First-principles data

r2SCAN+rVV10 run on ordered ZnTe₀.₅Se₀.₅ (P4̄m2, tetragonal) finished: electron mass (in the ab plane) = 0.14 m_e, electron mass (along c) = 0.13 m_e
DFT-r2SCAN run on W₂B (I4/mcm, tetragonal), +1.5% biaxial strain in the (110) plane finished: volume = 12 Å³ per atom [observed: unstrained W2B (I4/mcm): volume 12.26 Å³/atom (diffraction)]
r2SCAN+rVV10 run on Cs2WO4 (Pnma) finished: bulk modulus = 26 GPa
HSE06 + spin-orbit coupling run on BaSr₂Sb₂ (P3̄m1, trigonal), hole transport finished: Seebeck coefficient at 900 K (doping 1e+18 per cm³) = 690 μV/K, Seebeck coefficient at 900 K (doping 1e+19 per cm³) = 493 μV/K, Seebeck coefficient at 900 K (doping 1e+20 per cm³) = 300 μV/K, Seebeck coefficient at 900 K (doping 1e+21 per cm³) = 135 μV/K